Computed values

At the r²SCAN level, CaZr2TeO8 (Cmmm) shows an elastic constant (C11) of 414 GPa, an elastic constant (C12) of 19.2 GPa, an elastic constant (C13) of 135 GPa, an elastic constant (C22) of 350 GPa, an elastic constant (C23) of 106 GPa and an elastic constant (C33) of 369 GPa.

According to rVV10, Al2Se2ClBr (Cm) (remark: without LO-TO splitting) has a top optical phonon of 514 cm-1.

At the r2SCAN+rVV10 level, C16H16BrNO4 (Cc) shows a volume of 10 Å³/atom.

At the HISS level, AsCuGa₂S₂ (I4̄m2, no. 119) shows a calculated band gap of 1.7 eV.

According to r²SCAN, half-Heusler NiSbY(110) surface (NiSbY-terminated, with NiSbY beneath) has a tensile surface stress averaged over directions of 1.1 N/m.

At the vdW-DF3-opt2 level, K substituting for Mo (site 2 of 2) in delta-MoN (P63mc) (1 in 16) (remark: doubtful: the cells may differ in a second way, such as a distortion that only some of them made, so their differences needn't come from the stated change) shows a density of states within about 0.4 eV of the Fermi level of 0.394 states/eV per atom.

According to r2SCAN+rVV10, C₈H₁₀FN₃O₅ (P2₁, no. 4) has an electrons per atom (filled shells, N 2p) of 3.3, a band centre from the valence band top (filled shells, N 2p) of -5.06 eV, an electrons per atom (filled shells, F 2p) of 5.3 and a band centre from the valence band top (filled shells, F 2p) of -4.82 eV.

At the RPBE level, AsSc₃Te₂(011̄2) surface (R3̄m, no. 166) shows an adsorption energy of CO by RPBE of -0.68 eV.

According to r²SCAN, CaF₆Si (R3̄, no. 148) has an energy of formation of -3.8 eV/atom. In the lab, CaF6Si (tetragonal) shows a formation enthalpy of -2824 kJ/mol, or -3.659 eV/atom (298.15 K).

At the HSE level, MgMoO₄ (C2/c, no. 15) shows a calculated band gap of 4.4 eV. In experiments on MgMoO4 (C2/m), the optical gap is 4.97 eV (the energy at which the edge's Urbach tails converge, from 100 to 500 K, by optical absorption, on a single crystal).

At the DD-RSH-CAM level, Mg on the Zn site in MgS₃Zn₂ (Imm2, no. 44) (remark: further charges may be stable) shows a transition level above valence band (+2/0) of 0.11 eV and a transition level below conduction band (+2/0) of 4.42 eV.

According to r²SCAN, PdSn₃Sr₂ (Cm, no. 8) has a nearest neighbours (Pd–Sn) of 2.70 Å, a nearest neighbours (Sr–Pd) of 3.32 Å and a nearest neighbours (Sr–Sn) of 3.36 Å.

According to r²SCAN, O₆PbRaSi₂ (Cmcm, no. 63) (T = 300 K) has a median speed (heat carriers along the best direction) of 2.0 km/s.

At the r2SCAN+D3(BJ) level, a 2D sheet of CuO₂ (R3̄m, no. 166) (2-layer stack) shows a cleavage energy of 0.6 J/m2.

According to r²SCAN, CuMg₂PtSc₂Zn₂ (P4̄m2, no. 115) has a wavelength (dip in reflectance) of 450 nm and a reflectance (dip in reflectance) of 36 %.

At the r²SCAN level, GdInO₃ (Pnma, no. 62) (T = 300 K) shows a lattice thermal conductivity of 1.8 W/(m K), an isotopically pure lattice thermal conductivity of 1.8 W/(m K), a lattice thermal conductivity in 100 nm grains of 1.6 W/(m K), a lattice thermal diffusivity of 0.70 mm²/s, an isochoric heat capacity of 2.58 MJ/(m³ K) and a heat capacity weighted anharmonic linewidth percent of frequency of 7.1.

According to r²SCAN, beta-AlLi₅O₄ has an electron Frohlich coupling of 2.27, an electron polaron binding of 199 meV, an electron polaron mass of 0.92 m_e and a mean longitudinal polar phonon of 85 meV.

According to r²SCAN, amorphous Ni₆₅Ti₃₅ (remark: a learned potential made the glass; some cells are partly ordered) has a harmonic heat capacity (500 K) of 0.442 J/(g K) and a harmonic heat capacity (600 K) of 0.445 J/(g K).

At the r²SCAN level, Ag₃Al₂Zn₇ (P2/m, no. 10) shows a mean Bader charge (Ag) of -0.38 e, a mean Bader charge (Zn) of -0.02 e and a mean Bader charge (Al) of 0.65 e.

According to HSE06 + SOC, Ag₂In₂S₃Se (C2, no. 5) has a undoped Seebeck coefficient (best conducting, 900 K) of -533 μV/K, a undoped Seebeck coefficient (second, 900 K) of -560 μV/K and a undoped Seebeck coefficient (third, 900 K) of -558 μV/K.

According to HSE, Ba₂NdO₆Ru(100) surface (C2/m, no. 12) (terminated by 2 O, with NdRu beneath, from the bulk band edges) (remark: 4f levels left out) has a surface ionization energy of 5.5 eV.

According to r²SCAN, NTiV₂ (P4/nmm, no. 129) has a mean Bader basin volume (Ti) of 8.7 Å³, a mean Bader basin volume (V) of 13.6 Å³ and a mean Bader basin volume (N) of 11.1 Å³.

According to r2SCAN+rVV10 shifted to the HSE06 gap, CH₃CsN₂O (P2₁2₁2₁, no. 19) has an onset of direct absorption at 1 per μm of 6.13 eV, a calculated onset above band gap of 0.31 eV, an onset of direct absorption at 10 per μm of 6.44 eV, a direct absorption at 589 nm of 0.00 per μm and an efficiency of an ideal solar cell 0.5 μm thick by direct absorption of 0.0 %.

According to r2SCAN+DMFT at 600 K with no U on the anions, CsNiO₂ (I4̄2d, no. 122) (double counting: following, bands: r2scan, kelvin: 600, wavelength: 633) (remark: as a metal, which may be false) has a gap of the paramagnet in DMFT's optics of 0.0 eV, a reflectance at 633 nm by DMFT of 49 %, an absorption coefficient at 633 nm by DMFT of 36.8 per μm, a weight of the conductivity under 0.5 eV by DMFT, as a share of the bands' of 88 %, a solar absorptance of a metal's flat surface by DMFT of 55 % and a daylight transmittance of a metal's 10 nm film by DMFT of 76 %.